Computed values

Br3 Sc1 (space group Pm-3m) by MS2 (remark: doubtful) => hole effective mass (harmonic mean over directions) 1.356 m_e
1T-SnSe2 (space group P-3m1) by HSE06 => computed minimum direct band gap 1.528 eV; vs lab value: smallest direct gap = 1.62 eV (CdI2 type, single crystal, 300 K, forbidden direct transitions, optical absorption edge)
hexagonal Mn3Ga (space group P63/mmc) by MACE-MPA-0 (machine-learned potential) (remark: not the ground state) => atomic volume 12.5 Å³/atom
S2 Se2 Sn1 Zr1 (space group P2/m), ultrathin sheet, 3L by LDA => energy of cleavage 0.24 J m⁻²
K3 S4 V1 (space group I-43m) by r²SCAN => calculated density 2.20 g/cm3, formation energy with respect to competing phases 53 meV per atom, atomization energy per atom 3.72 eV atom⁻¹
HgAu2GeTe4 (space group I222) by r2SCAN+rVV10 => modulus of rigidity 14 GPa, Young's modulus 34 GPa
Bi1 Ga4 Sb3 (space group P-43m), +2.4% biaxial strain in (001), no Poisson relaxation by PET-OMAD-S (machine-learned potential) => E_strain 10.09 meV per atom, mean in-plane normal stress in the tension-positive convention 2.189 GPa
antifluorite K2Se by mBJ => computed electronic band gap 4.47 eV
α-MgCl2, ultrathin sheet, 3L by PBE+D3(BJ) => energy of cleavage 0.21 J m⁻²
Li2SiN2 (space group I4/mmm) by PBEsol => low-frequency dielectric constant 6.7
I2 Ir2 Li1 Y2 (space group R-3m) by r2SCAN+rVV10 => magnetic moment 0.00 μ_B/atom
B1 Li1 Ni1 (space group P21/c) by r²SCAN => calculated density 4.04 g/cm3, formation energy with respect to competing phases -67 meV per atom, atomization energy per atom 4.50 eV atom⁻¹, D(E_F) 0.26 per eV per atom
Nb2 S4 V1 (space group Cc) by r2SCAN+rVV10 => highest magnetic moment on any atom 2.20 Bohr magnetons, magnetic polarization J 0.00 T, E(lowest non-FM order) − E(FM) -89.5 meV per magnetic atom
Rh6 Sb3 Si1 Sr1 (space group P-6m2) by r²SCAN => λ⟨ω²⟩ 81 meV², ω_log (r2SCAN) 16.6 meV
H4 Na2 Pt1 (space group I4/mmm) by r²SCAN => formation energy from the elements -0.45 eV atom⁻¹
ordered Ge0.5Si0.5O2 (space group I-4) by PBEsol => electron effective mass 0.55 m_e
B2 ScAg by r²SCAN (remark: without LO-TO splitting) => highest Γ-point phonon frequency 165 cm^-1
O5 Sb1 V1 (space group P21/m) by r2SCAN+rVV10 => magnetic moment 0.00 μ_B/atom
A15 Nb3In by r²SCAN => atomic volume 18.7 Å³/atom; vs lab value: volume = 18.64 Å³/atom (diffraction)
Bi3 Sc1 (space group R-3m) by r2SCAN+rVV10 => magnetic moment 0.00 μ_B/atom
Al1 As1 by DD-r2SCANH with spin-orbit coupling => DD-r2SCANH minimum direct gap minus fundamental gap 1.00 eV
C2 N2 S2 Sr1 (space group C2/c) by DD-r2SCANH with spin-orbit coupling => computed electronic band gap 6.37 eV
Cu2 O1 (space group Pn-3m), -0.5% isotropic strain within the (001) plane by PBE0 => computed minimum direct band gap 2.712 eV; vs lab value: unstrained Cu2 O1 (Pn-3m): band gap = 2.2 eV (direct)
Ca1 P2 Zn2 (space group P-3m1) by GW (G0W0 from PBE) => computed minimum direct band gap 1.795 eV